Q: What does DFT-LDA give for a bismuth atom occupying a silicon lattice site in WSiC2 [P6_3mc, #186] (12.5% Bi)?
A: The lattice parameter a is 3.098 Å, the c lattice constant is 11.28 Å, the average of the 4 shortest interatomic distances from the doping site is 2.252 Å and the per-atom volume change ΔV/V0 is 3.529 %.

Experimentally, ScNiSb (F-43m) has a = 6.076 Å (half-Heusler, MgAgAs type, 300 K, powder X-ray diffraction).
Task: estimate the GGA-PBEsol result for half-Heusler ScNiSb [F-43m, #216].
Answer: lattice parameter a 6.036 Å, mass per unit volume 6.809 g/cm3, nearest-neighbor distance averaged over all atoms 2.614 Å, shortest bond length from Sc to its first coordination sphere 2.614 Å and longest Sc–X distance (X = first-shell neighbor) 2.614 Å

Q: What does GGA-PBEsol give for HfSiC2 [P3m1] (-2.4% uniaxial strain along [1-100])?
A: The lattice parameter a is 3.308 Å, the c lattice constant is 5.374 Å, the mass per unit volume is 7.412 g/cm3, the nearest-neighbor distance averaged over all atoms is 1.935 Å, the shortest bond length from Si to its first coordination sphere is 1.852 Å and the longest Si–X distance (X = first-shell neighbor) is 2.003 Å.

As measured, PtGe2 (Pnnm) has a = 5.779, b = 6.197, c = 2.914 Å (diffraction, on the paper's own axes).
Task: estimate the GGA-PBE result for PtGe2 [Pnnm] (-1% biaxial strain in the (100) plane).
Answer: lattice parameter a 5.885 Å, b-axis lattice constant 6.219 Å, c lattice constant 2.950 Å, mass per unit volume 10.47 g/cm3, nearest-neighbor distance averaged over all atoms 2.523 Å and shortest bond length from Pt to its first coordination sphere 2.523 Å

Experiment gives InP (cubic -43m, F-43m) at ambient pressure a density of 4787 kg/m³, or 4.787 g/cm³. Experiment gives InP (cubic, F-43m) at ambient pressure a = 5.87 Å (single crystal).
Q: What does GGA-PBEsol give for indium phosphide (InP) (at 2 GPa)?
A: The lattice parameter a is 5.827 Å, the mass per unit volume is 4.896 g/cm3, the nearest-neighbor distance averaged over all atoms is 2.523 Å, the shortest bond length from P to its first coordination sphere is 2.523 Å, the longest P–X distance (X = first-shell neighbor) is 2.523 Å and the ΔV/V is -2.768 %.

Task: estimate the rev-vdW-DF2 result for a bismuth atom occupying a tellurium lattice site (site 1 of 3) in Mo4S2Se3Te3 [P3m1, #156] (1 in 9).
Answer: lattice parameter a 3.341 Å, c lattice constant 26.64 Å, average of the 3 shortest interatomic distances from the doping site 2.909 Å and per-atom volume change ΔV/V0 -0.029 %

Q: What does GGA-PBEsol give for Si substituting for Ge in β-Ge3N4 [P63/m] (1 in 12)?
A: The lattice parameter a is 8.051 Å, the c lattice constant is 3.083 Å, the average of the 4 shortest interatomic distances from the doping site is 1.756 Å and the per-atom volume change ΔV/V0 is -1.446 %.

Task: estimate the GGA-PBEsol result for 2H delafossite copper indium oxide.
Answer: lattice parameter a 3.310 Å, c lattice constant 11.54 Å, mass per unit volume 6.380 g/cm3, nearest-neighbor distance averaged over all atoms 1.915 Å, shortest bond length from Cu to its first coordination sphere 1.824 Å and longest Cu–X distance (X = first-shell neighbor) 1.824 Å

Task: estimate the GGA-PBEsol result for zinc-blende tin carbide.
Answer: lattice parameter a 5.034 Å, mass per unit volume 6.806 g/cm3, nearest-neighbor distance averaged over all atoms 2.180 Å and avg. distance from Sn to its 4 NNs 2.180 Å

As measured, unstrained PdTe (NiAs type, P63/mmc) has a = 4.152, c = 5.67 Å. As measured, unstrained PdTe (kotulskite, nickeline type, P63/mmc) has a density of 9.18 g/cm³.
Task: estimate the GGA-PBEsol result for kotulskite (palladium monotelluride) [P6_3/mmc, #194] (+1.5% biaxial strain in the (0001) plane).
Answer: lattice parameter a 4.222 Å, c lattice constant 5.535 Å, mass per unit volume 9.097 g/cm3, nearest-neighbor distance averaged over all atoms 2.785 Å, shortest bond length from Te to its first coordination sphere 2.803 Å and longest Te–X distance (X = first-shell neighbor) 2.803 Å

Q: What does GGA-PBEsol give for ordered Ge0.5Si0.5C [P-4m2, #115]?
A: The lattice parameter a is 3.155 Å, the c lattice constant is 4.452 Å, the mass per unit volume is 4.674 g/cm3 and the nearest-neighbor distance averaged over all atoms is 1.914 Å.

When unstrained AlN (P63mc) is measured, the density is 3.25 g/cm³ (ceramic). When unstrained AlN (wurtzite, P63mc) is measured, a = 3.112 Å.
Task: estimate the GGA-PBEsol result for aluminum nitride (AlN) (-3% uniaxial strain along [1-100]).
Answer: lattice parameter a 3.052 Å, c lattice constant 5.010 Å, mass per unit volume 3.301 g/cm3, nearest-neighbor distance averaged over all atoms 1.874 Å, shortest bond length from Al to its first coordination sphere 1.874 Å and longest Al–X distance (X = first-shell neighbor) 1.900 Å

When unstrained BP (F-43m) is measured, the density is 2.9 g/cm³.
Q: What does GGA-PBEsol give for wurtzite boron phosphide (-3.6% biaxial strain in the (11-20) plane)?
A: The lattice parameter a is 3.103 Å, the c lattice constant is 5.085 Å, the mass per unit volume is 3.200 g/cm3, the nearest-neighbor distance averaged over all atoms is 1.900 Å, the shortest bond length from B to its first coordination sphere is 1.900 Å and the longest B–X distance (X = first-shell neighbor) is 1.928 Å.

Task: estimate the GGA-PBEsol result for ordered In0.25Al0.75As [R3m, #160].
Answer: lattice parameter a 4.088 Å, c lattice constant 40.09 Å, mass per unit volume 4.255 g/cm3 and nearest-neighbor distance averaged over all atoms 2.475 Å

Q: What does r²SCAN give for CsBiF4 [R-3m] (at 3 GPa)?
A: The lattice parameter a is 4.128 Å, the c lattice constant is 22.92 Å, the mass per unit volume is 6.156 g/cm3, the nearest-neighbor distance averaged over all atoms is 2.400 Å, the shortest bond length from Cs to its first coordination sphere is 2.869 Å and the longest Cs–X distance (X = first-shell neighbor) is 2.869 Å.

Task: estimate the GGA-PBE result for Ba2SrTi3O9 [P3m1, #156].
Answer: lattice parameter a 5.693 Å, c lattice constant 7.013 Å, mass per unit volume 5.482 g/cm3, nearest-neighbor distance averaged over all atoms 2.056 Å, shortest bond length from Sr to its first coordination sphere 2.689 Å and longest Sr–X distance (X = first-shell neighbor) 2.976 Å